Simulation summary

ordered Sn0.5Ge0.5As0.75P0.25 [C2, monoclinic] by r2SCAN meta-GGA => density ρ 5.343 g/cc, mean NN distance 2.485 Å, unit-cell edge length a 10.86 Å, unit-cell parameter b 6.805 Å, lattice constant c 6.720 Å, β (conventional cell) 127.0 deg
TaRbOI3Br [P1, triclinic] by r²SCAN+D3(BJ) => density ρ 5.435 g/cc, mean NN distance 2.561 Å, unit-cell edge length a 3.976 Å, unit-cell parameter b 7.435 Å, lattice constant c 8.392 Å, average Br nearest-neighbor distance 2.553 Å
melt-quenched amorphous Ge16Se75S9 (at.%) by r²SCAN+rVV10 (remark: a learned potential made the glass) => density ρ 3.96 g/cc
w-BN [P6_3mc, hexagonal] by r2SCAN meta-GGA => density ρ 3.485 g/cc, mean NN distance 1.562 Å, average distance between B and its 4 nearest neighbours 1.566 Å [experimental value: density = 3.49 g/cm³ (wurtzite, 296 K)]
Pa3Cr2Si3 [Cmcm] by r2SCAN meta-GGA => density ρ 9.63 g/cc, cohesive energy of the solid 5.44 eV/atom, density of states at the Fermi energy 0.898 per eV per atom
melt-quenched amorphous Ta2O5–HfO2 (68.1 mol% Ta2O5, 31.9 mol% HfO2) by r²SCAN+rVV10 (remark: a learned potential made the glass) => density ρ 7.901 g/cc, elastic modulus 102 GPa, average cation coordination 5.76, bond length (mean) 1.987 Å, energy of formation -3.14 eV/atom
Zr3Hf6N [Cmc2_1, orthorhombic] by r2SCAN meta-GGA => density ρ 10.84 g/cc, energy above the convex hull of competing phases 21 meV/atom, cohesive energy of the solid 6.42 eV/atom, density of states at the Fermi energy 0.64 per eV per atom
amorphous Si47La36Sr9Ti8 oxide by a learned potential => density ρ 4.233 g/cc, total atomic number density 67.827 atoms/nm³, mean coordination of the cations 5.569
SnNaSi3P4 [C2/m, monoclinic] by r²SCAN+rVV10 => density ρ 2.91 g/cc, cohesive energy of the solid 3.96 eV/atom
ScZn4Te6 [C2/m, monoclinic] by r²SCAN+rVV10 => density ρ 5.61 g/cc, cohesive energy of the solid 3.02 eV/atom
AlPtRuMg [F-43m, cubic] by r2SCAN meta-GGA => density ρ 10.22 g/cc, mean NN distance 2.637 Å, unit-cell edge length a 6.089 Å, mean distance d_avg of the 8 nearest atoms from the Ru site 2.637 Å
MoNiO3 [P-1, triclinic] by r²SCAN+U => density ρ 6.25 g/cc, energy above the convex hull of competing phases 86 meV/atom
HfSnO4 [Cmmm] by GGA-PBEsol => density ρ 8.09 g/cc, energy above the convex hull of competing phases 33 meV/atom
SnCdNi6N2 [Fm-3m, cubic] by r2SCAN meta-GGA => density ρ 9.00 g/cc, energy above the convex hull of competing phases 15 meV/atom, cohesive energy of the solid 4.27 eV/atom, density of states at the Fermi energy 0.33 per eV per atom
amorphous Zr65Hf35 oxide by r²SCAN+rVV10 (remark: a learned potential made the glass) => density ρ 6.902 g/cc, elastic modulus 139.777 GPa, average cation coordination 6.512, bond length (mean) 2.121 Å, energy of formation -3.680 eV/atom
GaCo3Sc2 [P6_3/mmc, hexagonal] by GGA-PBEsol => density ρ 6.86 g/cc, energy above the convex hull of competing phases -13 meV/atom, density of states at the Fermi energy 0.89 per eV per atom
Sn7Hg2Au4Pt2Co6Nb7 [Amm2, orthorhombic] by r2SCAN meta-GGA => density ρ 11.38 g/cc, energy above the convex hull of competing phases 75 meV/atom, cohesive energy of the solid 4.58 eV/atom, density of states at the Fermi energy 0.17 per eV per atom
amorphous La54Hf46 oxynitride with 33% N by r²SCAN+rVV10 (remark: a learned potential made the glass) => density ρ 7.569 g/cc, elastic modulus 98.556 GPa, average cation coordination 5.914, bond length (mean) 2.335 Å, energy of formation -3.006 eV/atom
melt-quenched amorphous Si0.66B0.23Al0.06Zr0.05O0.93N0.62 by r²SCAN+rVV10 (remark: a learned potential made the glass) => density ρ 2.747 g/cc, elastic modulus 126.103 GPa, average cation coordination 3.847, bond length (mean) 1.670 Å, energy of formation -2.090 eV/atom
BaSb2 [P2_1/m, monoclinic] by r2SCAN meta-GGA => density ρ 5.82 g/cc, energy above the convex hull of competing phases -2 meV/atom, cohesive energy of the solid 3.27 eV/atom, density of states at the Fermi energy 0.07 per eV per atom
BeHfTe [Cmcm] by r2SCAN meta-GGA => density ρ 8.41 g/cc, energy above the convex hull of competing phases -35 meV/atom, cohesive energy of the solid 4.80 eV/atom, density of states at the Fermi energy 0.23 per eV per atom
AlCdBS4 [I-4, tetragonal] by r²SCAN+rVV10 => density ρ 3.46 g/cc, energy above the convex hull of competing phases 31 meV/atom, cohesive energy of the solid 4.21 eV/atom
Co2Fe2B [Pm, monoclinic] by r2SCAN meta-GGA => density ρ 7.97 g/cc, energy above the convex hull of competing phases 25 meV/atom, cohesive energy of the solid 5.21 eV/atom, density of states at the Fermi energy 0.32 per eV per atom
Rb4OCl2 [I4/mmm, tetragonal] by GGA-PBEsol => density ρ 3.015 g/cc, mean NN distance 2.837 Å, unit-cell edge length a 5.359 Å, lattice constant c 16.44 Å, avg. 1NN shell distance (Rb site) 2.664 Å
orthorhombic PdSn by GGA-PBEsol => density ρ 9.861 g/cc, mean NN distance 2.657 Å, unit-cell edge length a 6.152 Å, unit-cell parameter b 3.903 Å, lattice constant c 6.315 Å, mean distance d_avg of the 7 nearest atoms from the Sn site 2.800 Å [experimental value: a = 6.13, b = 3.87, c = 6.32 Å (diffraction, on the paper's own axes)]
BaAgAuSb2 [P4/nmm] by r²SCAN+rVV10 => density ρ 8.56 g/cc
VHg2TlNa2K2Se6S2 [P2, monoclinic] by r²SCAN+rVV10 => density ρ 4.98 g/cc, energy above the convex hull of competing phases 58 meV/atom, cohesive energy of the solid 3.02 eV/atom
melt-quenched amorphous Ge21As28Te29Se22 (at.%) by r²SCAN+rVV10 (remark: a learned potential made the glass) => density ρ 4.92 g/cc
amorphous Ge16Te84 by a learned potential => density ρ 5.464 g/cc, total atomic number density 27.698 atoms/nm³, mean coordination number 2.568
SrCuSb [P63/mmc] by r²SCAN+rVV10 => density ρ 5.88 g/cc, energy above the convex hull of competing phases -56 meV/atom, cohesive energy of the solid 3.79 eV/atom
CuV [P2_1/m, monoclinic] by r2SCAN meta-GGA => density ρ 7.57 g/cc, energy above the convex hull of competing phases 9 meV/atom, cohesive energy of the solid 4.27 eV/atom, density of states at the Fermi energy 0.63 per eV per atom
KCu2As2 [I4/mmm] by r2SCAN meta-GGA => density ρ 5.616 g/cc, mean NN distance 2.643 Å, unit-cell edge length a 4.271 Å, lattice constant c 10.24 Å, mean distance d_avg of the 4 nearest atoms from the Cu site 2.482 Å